DFT results

stibiocolumbite (NbO₄Sb) (for T = 600 K) was studied in r2SCAN, where its wavenumber below which modes carry 50% of the heat in a polycrystal with 100 nm grains equals 69 cm⁻¹ and its wavenumber below which modes carry 90% of the heat in a polycrystal with 100 nm grains equals 417 cm⁻¹.
A (100) slab of monoclinic AlPt₅ [C2/m, No. 12] (22.9 Å thin film) was studied in HSE06 (remark: doubtful: it includes the strain energy of another functional's geometry), where its surface formation energy equals 1.64 J/m^2.
Within HSE06, trigonal Ag₂Mg₃P₄Zn₂ [P-3m1, No. 164] is found to have a calculated energy gap of 0.00 eV.
o-FeLuO₃ was studied in PBE+U, where its formation energy from the elements equals -2.73 eV atom⁻¹.
AgNiIrF6 [P-31c] was studied in r2SCAN+U, where its energy above hull (E_hull) equals 51 meV per atom, its ρ equals 6.15 g cm⁻³ and its ΔEf with SOC equals -1.716 eV atom⁻¹.
Within PBEsol, ScInSe2 [Amm2] is found to have a minimum optical phonon frequency ω_min at the Γ point (imaginary modes negative) of 62.55 cm⁻¹.
Within MS1, a Sc dopant on a Pt site in 1T-PtSe₂ (on 1 of 9 sublattice sites) (remark: doubtful: it includes the strain energy of another functional's geometry) is found to have a substitutional energy of -2.71 eV.
triclinic Mg₂O₄Ta [P1, No. 1] was studied in r2SCAN, where its formation energy from the elements equals -2.91 eV atom⁻¹.
Within MACE-MPA-0 (machine-learned potential), stannite Cu₂GeSe₄Zn [I-42m, No. 121] (-2% isotropic strain within the (001) plane) is found to have a minimum optical phonon frequency ω_min at the Γ point (imaginary modes negative) of 61.32 cm⁻¹.
Within r2SCAN, K2CaPuO6 [Fm-3m] is found to have a 3p-projected electron count per K site in the occupied bands of 6.0, a VBM-referenced center of mass of the occupied K 3p partial DOS of -11.59 eV, a 6d-projected electron count per Pu site in the occupied bands of 1.7, a VBM-referenced center of mass of the occupied Pu 6d partial DOS of -3.07 eV, a 5f-projected electron count per Pu site in the occupied bands of 4.7 and a VBM-referenced center of mass of the occupied Pu 5f partial DOS of -2.23 eV.
tetragonal AuHfIr₂ [P4/mmm, No. 123] was studied in r2SCAN, where its density of states at the Fermi level equals 0.78 per eV per atom.
trigonal InSi₆ [P-3m1, No. 164] was studied in r2SCAN, where its calculated energy gap equals 0.00 eV.
triclinic Li₄O₅W [P-1, No. 2] (for T = 300 K) was studied in r2SCAN, where its median mean free path of heat-carrying phonons equals 18 nm, its median phonon group velocity (heat-carrying modes) equals 3.5 km s⁻¹ and its thermal-conductivity-weighted median phonon lifetime equals 5.0 ps.
hexagonal CeCuGe [P6₃/mmc, No. 194] (+0.8% isotropic strain within the (0001) plane) was studied in PBEsol, where its magnetization M equals 0.31 μB/atom. In experiments on unstrained CeCuGe (P63/mmc), the saturation moment per atom is 0.4 μB (powder, 4.2 K, magnetization to 35 T extrapolated to zero field).
tetragonal Al₂CoNiRh₂Ti₂ [P-4m2, No. 115] was studied in r2SCAN, where its product of resistivity and electron mean free path along the least favourable axis equals 14.1 ×10⁻¹⁶ Ω m².
monoclinic As₄Li₆LuY [C2/m, No. 12] was studied in PET-OMAD-S (machine-learned potential), where its minimum optical phonon frequency ω_min at the Γ point (imaginary modes negative) equals 81.88 cm⁻¹.
Within HSEsol, orthorhombic OsSSe [Pca2₁, No. 29] is found to have a magnetization M of 0.00 μB/atom.
Within r2SCAN+U, ZnInMoO4 [Imma] (at 600 K) is found to have a grain-interior phonon thermal conductivity parallel to a at 100 nm grain size of 5.8 W/(m·K), a phonon thermal conductivity in the b direction inside one 100 nm grain of 4.8 W/(m·K) and a lattice thermal conductivity along the c axis within a single 100 nm grain of 5.4 W/(m·K).
Within r2SCAN, rhombohedral BaO₃Zr [R-3c, No. 167] is found to have a K0 of 155 GPa.
Cu₂CdGeSe₄(001) covered by TiPtGe(100) was studied in r2SCAN+rVV10 with HSE06 band edges, where its valence band lineup (TiPtGe measured from Cu₂CdGeSe₄) equals 0.41 eV and its conduction band lineup (TiPtGe measured from Cu₂CdGeSe₄) equals 1.09 eV.
triclinic ordered In₀.₅Al₀.₂₅Ga₀.₂₅Te [P1, No. 1] was studied in r2SCAN, where its formation energy from the elements equals -0.40 eV atom⁻¹.
tetragonal AuNb₅Pd₄ [P4/mmm, No. 123] was studied in r2SCAN, where its average volume per atom equals 16.3 Å3/atom.
TaNi6In [P4/mmm] was studied in HSE06, where its electronic density of states near the Fermi level (within about 0.2 eV) equals 0.114 states/eV per atom.
Within r2SCAN+rVV10, triclinic C₁₂H₁₀Cl₂NNaO₅ [P-1, No. 2] is found to have an effective mass of holes at 13° to the a-axis of 2.0 m_0 and a hole effective mass at 14° from the normal to the ac plane of 12 m_0.
Within r2SCAN with HSE06's shift, amorphous germanium-arsenic-selenium (13 at.% Ge, 13 at.% As and 74 at.% Se) (remark: a learned potential made the glass; this method failed a lab check: Tauc gap, between like materials) is found to have a calculated optical band gap (Tauc) of 1.703 eV.
Within PET-MAD-S 1.6+D3(BJ) (machine-learned potential), tetragonal GeIn₂MgN₄ [I-42m, No. 121] (remark: without LO-TO splitting) is found to have a highest Γ-point phonon frequency of 694 cm⁻¹.
A Cu dopant on a Si site in zinc-blende Ge₀.₅Si₀.₅ [F-43m, No. 216] (growth conditions most conducive to defect formation) was studied in r2SCAN with HSE06 band edges (remark: further charges may be stable), where its energy of defect formation with the Fermi level at the gap centre equals 1.84 eV.
Within r2SCAN, monoclinic Hg₅Ni₂Sc₄ [P2/m, No. 10] is found to have a formation energy from the elements of -0.44 eV atom⁻¹.
VBO4 [I41/amd] was studied in HSE06, where its energy above the lowest-energy combination of other phases equals 244 meV per atom.
tetragonal Bi₂Cu₂HfO₄S₂ [I4/mmm, No. 139] was studied in r2SCAN, where its Bader volume averaged over Bi sites equals 17.8 Å^3, its Bader volume averaged over Cu sites equals 11.8 Å^3, its Bader volume averaged over Hf sites equals 10.1 Å^3, its Bader volume averaged over O sites equals 11.9 Å^3 and its Bader volume averaged over S sites equals 21.1 Å^3.
NiSiP2 [P-4m2] was studied in PBEsol, where its minimum optical phonon frequency ω_min at the Γ point (imaginary modes negative) equals 135.0 cm⁻¹.
Within HSE06, Cd vacancy in BeCdSi2P4 [I-4] is found to have an E(1-/2-) - E_VBM of 0.86 eV and an E_CBM - E(1-/2-) of 1.20 eV.